compound & space group & case & method & remark & volume [Å³ per atom] & expt. \\
\hline
Cs₂PaPuS₄ & P2/m & - & r2SCAN+rVV10 & - & 29.5 & - \\
Ba₂Pt₃Ga & Pmm2 & - & r2SCAN & - & 26.2 & - \\
RuCrCoGa & F-43m & - & MACE-MPA-0 (machine-learned potential) & - & 12.7 & - \\
NaYb₂OsO₆ & Pmn2₁ & - & r2SCAN & - & 13.3 & - \\
silver chloride (AgCl) & P4₂/mnm & - & PET-OMat-S (machine-learned potential) & - & 29.0 & AgCl (Fm-3m): volume 21.33 Å³/atom (diffraction) \\
Zr4CuAg & P4/mmm & - & r2SCAN & - & 20.3 & - \\
Nd₅Ir₃ & P4/ncc & - & revTPSS & - & 24.9 & - \\
AgCo₃CuAl₃ & P4mm & - & PBEsol & - & 12.8 & - \\
HfSn₂S₆ & R3̄ & at 2 GPa & r2SCAN+D3(BJ) & - & 21.8 & - \\
NaCl-type neodymium nitride & - & - & r2SCAN & - & 17.1 & volume 16.90 Å³/atom (diffraction) \\
LiO & Cmce & - & LDA & doubtful: it relaxed to a cell whose proportions differ from the given one's by over 8% & 8.2 & LiO (P63/mmc): volume 8.37 Å³/atom (diffraction) \\
TlGa₄Al₃I₁₆ & P1 & - & r2SCAN & - & 42.1 & - \\
Ti₄C₃O & Cmmm & - & BLYP+U & - & 10.8 & - \\
Ru₂Co₄Cu & R3m & - & PBEsol & - & 11.5 & - \\
Rh₂Al₂Sn & P3̄m1 & - & optB86b-vdW & - & 16.9 & - \\
Li2ThAs2 & P-3m1 & - & r2SCAN & - & 22.4 & - \\
Pb₃Zn₂CdS₃Se₃ & Cm & - & HSE06 & - & 28.4 & - \\
Ni13VO16 & P4/mmm & - & r2SCAN+U & - & 9.7 & - \\
titanium dioxide (TiO₂) & P6₂22 & started as P6222 & r2SCAN & - & 19.8 & TiO2 (P42/mnm): volume 10.41 Å³/atom (diffraction) \\
MgCdZnS₃ & R3m & -2% uniaxial strain along [11-20] & SevenNet-0 (machine-learned potential) & - & 23.0 & - \\
SrCaMgAs₂ & Cmc2₁ & - & r2SCAN+rVV10 & - & 26.3 & - \\
MnRuGa2 & I4/mmm & - & r2SCAN & - & 13.9 & - \\
Co8ZnInAl6 & Fmmm & - & MACE-MPA-0 (machine-learned potential) & - & 12.1 & - \\
NbSeSH & R3m & 2 + 2 superlattice & r2SCAN+D3(BJ) & - & 15.9 & - \\